DFT results

compound	space group	case	theory	result	lab value
orthorhombic CeAc2CuS5	#36	-	DFT (r2SCAN)	absolute value of the spin moment μS at the Ce site (SOC included) 0.95 μ_B; net spin moment with SOC 0.96 μB per formula unit	-
RbNa2CrO4	I-42m	-	r²SCAN+U	Na quadrupolar coupling constant CQ (absolute value) 4.87 MHz; highest Na NQR frequency 2.44 MHz; Vzz(Cr) 9.68 ×10²¹ V/m²; Cr quadrupolar asymmetry parameter ηQ 0.00; Cr quadrupolar coupling constant CQ (absolute value) 35.1 MHz; highest Cr NQR frequency 17.6 MHz	-
tetragonal Ag6GeO4(SeO4)	#141	-	hybrid DFT (HSE06)	computed Eg 0.7 eV	-
SrPu4O12	C2/m	-	r²SCAN+U	opposite-spin valence band edge below the VBM 0.90 eV; onset of opposite-spin states above the bottom of the conduction band 0.70 eV	-
thortveitite-type Mg2As2O7	C2/m	(110) surface, ending in 2 O over Mg, from the bulk band edges	hybrid DFT (HSE06)	surface electron affinity (EA) 3.4 eV	-
tetragonal Zn2CoO4	#91	-	r²SCAN+U	average frequency weighted by the Zn partial VDOS 185 cm^-1; average frequency weighted by the Co partial VDOS 345 cm^-1; average frequency weighted by the O partial VDOS 464 cm^-1	-
trigonal ordered Ga0.5Al2.5N2P	#156	P = 4.5 GPa	PET-OMAD-S (machine-learned potential)	volume 13 Å3/atom	-
rock-salt YAs	Fm-3m	-	PET-OMat-S (machine-learned potential)	maximum zone-centre vibrational frequency of the computational cell 189.4 cm^-1	-
Au2Zn2Al	P2/c	Ge substituting for Al, 1 in 6	hybrid DFT (HSE06)	substitution energy 1.0 eV	-
Ca2AgWO6	P1	-	DFT (r2SCAN)	m*_DOS (electrons) 6.7 m₀; effective conduction band density of states (300 K) 4.4e+20 cm^-3; energy separation to the next conduction band of the same spin 2.48 eV; mh 11 m₀; hole DOS effective mass 14 m₀; effective DOS Nv (T = 300 K) 1.4e+21 cm^-3	-
trigonal MgAu2ZnAl	#156	-	DFT (r2SCAN)	average net Bader charge per Mg atom 1.62 e; average net Bader charge per Au atom -1.85 e; average net Bader charge per Zn atom 0.41 e; average net Bader charge per Al atom 1.67 e	-
cubic SrGeO3	#221	-	QSGW with the vertex	vertex-corrected QSGW band gap 3.48 eV; Eg^dir (QSGW + vertex) 4.19 eV	band gap 2.7 eV (cubic perovskite), smallest direct gap 3.5 eV (cubic perovskite)
tetragonal Rb3CrCl7	#127	-	hybrid DFT (HSE06)	largest sphere-integrated Cr moment magnitude 2.09 μ_B	-
monoclinic LuNbO4	#13	-	DFT (r2SCAN)	hole effective mass at 19° from the c axis 1.4 m₀; hole effective mass at 19° from the a* axis 2.9 m₀; hole effective mass along the b axis 3.9 m₀	-
trigonal ordered Ba0.5Sr0.5ZnSn	#164	-1.6% biaxial strain parallel to (0001)	DFT (r2SCAN)	volume 29 Å3/atom	-
tetragonal Hf2Si	#140	+1.2% biaxial strain parallel to (001)	hybrid DFT (HSE06)	volume 19 Å3/atom	-